{"compound": "SrGe2S3", "space_group": "P-3m1", "method": "HSE06", "volume per atom [Å^3/atom]": 22.4}
{"compound": "Mg₂CdZnS₄", "space_group": "Amm2, orthorhombic", "method": "OFR2", "volume per atom [Å^3/atom]": 22.1}
{"compound": "SrTiO3", "space_group": "I4/m", "system": "-2% biaxial strain in the (001) plane", "method": "PBEsol", "volume per atom [Å^3/atom]": 13.5, "experiment": "unstrained SrTiO3 (Pm-3m): volume 11.91 Å³/atom (diffraction)"}
{"compound": "Ta₃NbS₆", "space_group": "P6₃22, hexagonal", "method": "r²SCAN", "volume per atom [Å^3/atom]": 18.4}
{"compound": "La₃Pt₈Ag", "space_group": "R3m, rhombohedral", "method": "r²SCAN", "volume per atom [Å^3/atom]": 19.3}
{"compound": "La4NiPt3Si4", "space_group": "C2", "system": "at 0.5 GPa", "method": "r²SCAN+rVV10+SOC", "volume per atom [Å^3/atom]": 21.4}
{"compound": "MgFe₄(PO₄)₄", "space_group": "Pm, monoclinic", "method": "r²SCAN+U", "volume per atom [Å^3/atom]": 11.5}
{"compound": "CaY₄Au₅", "space_group": "P4/mmm, tetragonal", "method": "r²SCAN", "volume per atom [Å^3/atom]": 23.2}
{"compound": "C7H7ClO4", "space_group": "P-1", "method": "HSE06+D3", "volume per atom [Å^3/atom]": 10.3, "experiment": "volume 10.36 Å³/atom (120 K, diffraction)"}
{"compound": "ZrSiSe", "space_group": "P4/nmm, tetragonal", "method": "PET-OMAD-S (machine-learned potential)", "volume per atom [Å^3/atom]": 18.0, "experiment": "volume 18.30 Å³/atom (diffraction)"}
{"compound": "TlLa₂NpO₈", "space_group": "P2/m, monoclinic", "method": "r²SCAN", "volume per atom [Å^3/atom]": 14.8}
{"compound": "gahnite (ZnAl₂O₄)", "system": "-1.5% strain applied along the [110] axis", "method": "LDA", "volume per atom [Å^3/atom]": 9.2, "experiment": "unstrained ZnAl2O4 (Fd-3m): volume 9.44 Å³/atom (diffraction)"}
{"compound": "ScAg2InS4", "space_group": "P2/m", "method": "PBEsol", "volume per atom [Å^3/atom]": 22.9}
{"compound": "As₄Se₅", "space_group": "P2₁/m, monoclinic", "method": "HSE06+D3", "volume per atom [Å^3/atom]": 29.1}
{"compound": "ZnOs₂O₆", "space_group": "P4₂/mnm, tetragonal", "method": "r²SCAN", "volume per atom [Å^3/atom]": 10.8}
{"compound": "chalcopyrite CdGeAs₂", "method": "vdW-DF3-opt1", "volume per atom [Å^3/atom]": 25.2}